r2SCAN+rVV10 gives CoAsS [No. 198] a bulk modulus B of 148 GPa.
EAM (force field) predicts that Ni7Al [I4/mmm] has a bulk modulus B of 148 GPa.
r2SCAN+rVV10 gives C20H32Cl9In3P4 [P1] a bulk modulus B of 10 GPa.
DFT-PBEsol gives Zr8In [No. 139] a bulk modulus B of 99 GPa.
DFT-r2SCAN gives La2Co4GeSi3 [P4mm] a bulk modulus B of 109 GPa.
DFT-r2SCAN gives Hf2Ta2Al3 [No. 191] a bulk modulus B of 151 GPa.
DFT-PBEsol predicts that AgAuICl [No. 8] has a bulk modulus B of 11 GPa.
r2SCAN+rVV10 gives La3SbTe2 [No. 15] a bulk modulus B of 59 GPa.
DFT-r2SCAN predicts that NaRa4B3N6 [Im-3m] has a bulk modulus B of 62 GPa.
DFT-r2SCAN predicts that Ca5Au4 [No. 14] has a bulk modulus B of 46 GPa.
DFT-r2SCAN predicts that CuGeIrS4 [No. 74] has a bulk modulus B of 108 GPa.
r2SCAN+rVV10 predicts that AgCuS [Cmcm] has a bulk modulus B of 54 GPa.
BEEF-vdW predicts that ordered W0.5Mo0.5Pt [No. 65] has a bulk modulus B of 270 GPa.
DFT-r2SCAN predicts that CoRu5 [No. 187] has a bulk modulus B of 306 GPa.
DFT-PBEsol gives CaCoGa4 [No. 63] a bulk modulus B of 78 GPa.
DFT-r2SCAN predicts that Pd15OsSe32 [No. 2] has a bulk modulus B of 57 GPa.
DFT-r2SCAN predicts that NbCoIr [P63/mmc] has a bulk modulus B of 261 GPa.
optB86b-vdW gives B2 CsI a bulk modulus B of 14 GPa. When CsI (Pm-3m) is measured, the bulk modulus is 11.89 GPa (CsCl structure, ultrasonic).
DFT-PBEsol gives MgTaIr2 [No. 123] a bulk modulus B of 174 GPa.
DFT-r2SCAN predicts that HgHf4N3 [No. 194] has a bulk modulus B of 205 GPa.
MACE-MPA-0 (machine-learned potential) predicts that Ti4WMn5 [P4/mmm] has a bulk modulus B of 196 GPa.
r2SCAN+rVV10 gives dashkovaite (C2H6MgO6) a bulk modulus B of 30 GPa.
r2SCAN+rVV10 predicts that thiospinel ZnCr2S4 has a bulk modulus B of 100 GPa. Measurements on it find a bulk modulus of 96 GPa (300 K, synchrotron powder XRD in a diamond anvil cell with helium).
DFT-PBEsol gives Ga2BiSbS4 [No. 3] a bulk modulus B of 74 GPa.